Compound  Symmetry  System  Theory  Remark  Result  experiment
8H-ZnS  -  under biaxial strain of +1.6% in the (11-20) plane  r²SCAN+D4  -  mean electronic dielectric constant ε<sub>∞</sub> 5.426; isotropically averaged refractive index n(λ → ∞) 2.329  unstrained ZnS (F-43m): electronic permittivity 5.13; unstrained ZnS (zincblende, F-43m): refractive index 2.25 (at 10600 nm)
CaAl2Se3S  Ccc2  -  PBEsol  -  mean electronic dielectric constant ε<sub>∞</sub> 5.992; isotropically averaged refractive index n(λ → ∞) 2.448  -
NaCuC2  P4/mmm  +1% uniaxial strain along [100], other dimensions held  r²SCAN  doubtful  mean electronic dielectric constant ε<sub>∞</sub> 4.505; isotropically averaged refractive index n(λ → ∞) 2.123  -
Y2LuAlO6  R-3  -  r²SCAN+D3(BJ)  -  mean electronic dielectric constant ε<sub>∞</sub> 3.986; isotropically averaged refractive index n(λ → ∞) 1.997; linear birefringence (e-ray index minus o-ray index) -0.133  -
YGa3N4  Pmm2  -  r²SCAN  doubtful: two programs disagree under PBEsol  mean electronic dielectric constant ε<sub>∞</sub> 6.121; isotropically averaged refractive index n(λ → ∞) 2.474  -
GaCuMg<sub>2</sub>Se<sub>4</sub>  I-42m, tetragonal  -  PBEsol  doubtful  mean electronic dielectric constant ε<sub>∞</sub> 7.288; isotropically averaged refractive index n(λ → ∞) 2.700  -
RbCsBr<sub>2</sub>  P-6m2, hexagonal  superlattice with 3/3 periodicity  r²SCAN  -  mean electronic dielectric constant ε<sub>∞</sub> 2.445; isotropically averaged refractive index n(λ → ∞) 1.564; linear birefringence (e-ray index minus o-ray index) 0.031  -
MgZn<sub>5</sub>S<sub>6</sub>  C2/m, monoclinic  -  r²SCAN  doubtful  mean electronic dielectric constant ε<sub>∞</sub> 7.968; isotropically averaged refractive index n(λ → ∞) 2.823  -
SbSAt  P21/m  -  PBEsol  doubtful  mean electronic dielectric constant ε<sub>∞</sub> 11.02; isotropically averaged refractive index n(λ → ∞) 3.320  -
Li2BF5  I41/amd  -  PBEsol  -  mean electronic dielectric constant ε<sub>∞</sub> 1.906; isotropically averaged refractive index n(λ → ∞) 1.381; linear birefringence (e-ray index minus o-ray index) -0.011  -
Al<sub>2</sub>Ag<sub>2</sub>Se<sub>3</sub>Te  C2, monoclinic  under biaxial strain of -2% in the (001) plane  PBEsol  doubtful  mean electronic dielectric constant ε<sub>∞</sub> 7.885; isotropically averaged refractive index n(λ → ∞) 2.808  -
Mg2Cd3S2Se3  R3m  -  PBEsol  doubtful  mean electronic dielectric constant ε<sub>∞</sub> 6.032; isotropically averaged refractive index n(λ → ∞) 2.456  -
HgSb<sub>2</sub>F<sub>8</sub>  C2/m, monoclinic  -  r²SCAN  -  mean electronic dielectric constant ε<sub>∞</sub> 2.918; isotropically averaged refractive index n(λ → ∞) 1.708  -
Rb2Ba2BiSb  P-4m2  -  PBEsol  doubtful  mean electronic dielectric constant ε<sub>∞</sub> 6.552; isotropically averaged refractive index n(λ → ∞) 2.560  -
titanite-type CaSi<sub>2</sub>O<sub>5</sub>  C2/c, monoclinic  -  r²SCAN  -  mean electronic dielectric constant ε<sub>∞</sub> 3.095; isotropically averaged refractive index n(λ → ∞) 1.759  -
GaInGe<sub>2</sub>O<sub>7</sub>  Imma, orthorhombic  -  r²SCAN+D3(BJ)  -  mean electronic dielectric constant ε<sub>∞</sub> 4.334; isotropically averaged refractive index n(λ → ∞) 2.082  -
Al<sub>5</sub>PSb<sub>4</sub>  I-4, tetragonal  -  EV93  -  mean electronic dielectric constant ε<sub>∞</sub> 10.29; isotropically averaged refractive index n(λ → ∞) 3.208  -
In<sub>2</sub>ScN<sub>3</sub>  Cmc2<sub>1</sub>, orthorhombic  -  PBEsol  doubtful  mean electronic dielectric constant ε<sub>∞</sub> 7.387; average κ<sub>L</sub> at 300 K 39.62 W/m-K; direction-averaged lattice contribution to the thermal conductivity at 300 K with every element isotopically pure 39.79 W/m-K; isotropically averaged refractive index n(λ → ∞) 2.718  -
Be<sub>4</sub>CsP<sub>3</sub>  P4/mmm, tetragonal  -  PBEsol  doubtful  mean electronic dielectric constant ε<sub>∞</sub> 8.534; isotropically averaged refractive index n(λ → ∞) 2.921  -
NbNa<sub>2</sub>CsSe<sub>4</sub>  I-42m, tetragonal  -  AK13  -  mean electronic dielectric constant ε<sub>∞</sub> 3.625; isotropically averaged refractive index n(λ → ∞) 1.904; linear birefringence (e-ray index minus o-ray index) 0.034  -
RbKBr<sub>2</sub>F<sub>2</sub>  I4mm, tetragonal  -  r²SCAN  -  mean electronic dielectric constant ε<sub>∞</sub> 2.677; isotropically averaged refractive index n(λ → ∞) 1.636; linear birefringence (e-ray index minus o-ray index) 0.407  -
ZrZnCu<sub>2</sub>Se<sub>4</sub>  I-42m, tetragonal  [001], [100] shear strain component = +1.5%  r²SCAN  doubtful  mean electronic dielectric constant ε<sub>∞</sub> 8.954; isotropically averaged refractive index n(λ → ∞) 2.992  -
Na2CdGeSe4  I-4  -  r²SCAN  -  mean electronic dielectric constant ε<sub>∞</sub> 4.858; isotropically averaged refractive index n(λ → ∞) 2.204; linear birefringence (e-ray index minus o-ray index) 0.029  -
Ba2AlAsO6  Fm-3m  -  PBEsol  doubtful  mean electronic dielectric constant ε<sub>∞</sub> 5.259; isotropically averaged refractive index n(λ → ∞) 2.293  -
R-Nb<sub>2</sub>O<sub>5</sub>  C2/m, monoclinic  -  SG4  -  mean electronic dielectric constant ε<sub>∞</sub> 5.109; isotropically averaged refractive index n(λ → ∞) 2.260  Nb2O5 (B, C2/c): refractive index 2.64 (at 632.8 nm)
SrLiNaSiO<sub>4</sub>  I-4, tetragonal  -  PBEsol  -  mean electronic dielectric constant ε<sub>∞</sub> 3.028; isotropically averaged refractive index n(λ → ∞) 1.740; linear birefringence (e-ray index minus o-ray index) 0.029  -
Ga<sub>2</sub>BaSe<sub>4</sub>  Cccm, orthorhombic  -  PBEsol  -  mean electronic dielectric constant ε<sub>∞</sub> 6.362; isotropically averaged refractive index n(λ → ∞) 2.522  -
BaAu2SnS4  I222  -  PBEsol  doubtful  mean electronic dielectric constant ε<sub>∞</sub> 7.531; isotropically averaged refractive index n(λ → ∞) 2.744  -
BaPbBO3Br  P3  -  LDA  -  mean electronic dielectric constant ε<sub>∞</sub> 3.616; isotropically averaged refractive index n(λ → ∞) 1.901; linear birefringence (e-ray index minus o-ray index) -0.021  -
Sc<sub>2</sub>CdSe<sub>4</sub>  P-42m, tetragonal  -  AM05  -  mean electronic dielectric constant ε<sub>∞</sub> 6.131; isotropically averaged refractive index n(λ → ∞) 2.476; linear birefringence (e-ray index minus o-ray index) -0.056  -
CaPbWO6  P312  -  PBEsol  -  mean electronic dielectric constant ε<sub>∞</sub> 5.546; isotropically averaged refractive index n(λ → ∞) 2.355; linear birefringence (e-ray index minus o-ray index) -0.643  -
SrTlBr<sub>3</sub>  R3c, rhombohedral  -  r²SCAN  -  mean electronic dielectric constant ε<sub>∞</sub> 3.188; isotropically averaged refractive index n(λ → ∞) 1.786; linear birefringence (e-ray index minus o-ray index) -0.031  -